Computed values

Compound & Space group & System & Method & Remark & Result & observed \\
\hline
In3 Si1 Sr4 & Pmm2 & - & r2SCAN & - & average atomic basin volume of strontium from Bader analysis 23.2 Å3; average atomic basin volume of indium from Bader analysis 45.7 Å3; average atomic basin volume of silicon from Bader analysis 42.6 Å3 & - \\
La2 N4 Pa1 & Pbam & - & r2SCAN & - & E$_{form}$ -1.57 eV atom⁻¹ & - \\
Cr1 K1 P2 Se7 & C2 & - & r²SCAN+rVV10 & - & average Bader charge of K 0.86 e; average Bader charge of Cr 1.27 e; average Bader charge of P 0.52 e; average Bader charge of Se -0.45 e & - \\
AgCd2GaSe4 & I-42m & Ga on Cd's site & r²SCAN+rVV10 with HSE06 band edges & - & trap level E$_{t}$ − E$_{v}$ (+1/0) 1.43 eV; trap depth E$_{c}$ − E$_{t}$ (+1/0) 0.01 eV & - \\
Ag1 Y1 & P6$_{3}$/mmc & - & PBEsol & - & volume 25.9 Å³ per atom & Ag1 Y1 (Pm-3m): volume 23.70 Å³/atom (diffraction) \\
Fm-3m KF(100) on P43212 SiO2(001) & - & - & r²SCAN+rVV10 & - & shortest distance across the interface 1.61 Å; interfacial dipole -1.78 eV & - \\
Li1 O2 Y1 & Pnma & - & r2SCAN & - & electric field gradient V$_{zz}$ at Li -0.26 ×10²¹ V/m²; electric field gradient asymmetry η at the lithium nucleus 0.10; magnitude of C$_{Q}$(Li) 0.255 MHz; position of the highest-frequency peak in the lithium NQR spectrum 0.128 MHz; electric field gradient V$_{zz}$ at Y 3.58 ×10²¹ V/m²; electric field gradient asymmetry η at the yttrium nucleus 0.80 & - \\
As2 Ge3 P1 & C2/m & - & HSE06 & - & calculated bandgap energy 1.29 eV & - \\
film of YSi$_{2}$(10$\bar{1}$0) (P6/mmm) on InGaN$_{2}$(100) (Pmc2$_{1}$) [wurtzite (11-20)] & - & - & r²SCAN+rVV10 & this method failed a lab check: work of separation & work of separation 2.33 J/m² & - \\
Al3 Rh1 Sc3 Si2 & P$\bar{6}$2m & (10$\bar{1}$0) slab, 17.1 Å film & PBEsol & - & surface energy 1.66 J/m² & - \\
Cu1 Ga6 Rh5 & Immm & - & r2SCAN & - & B$_{0}$ 191 GPa & - \\
Ag3 Al1 La2 & Cm & - & r2SCAN & - & Re(ε) at 633 nm -7.7; ε$_{2}$ at 633 nm 15 & - \\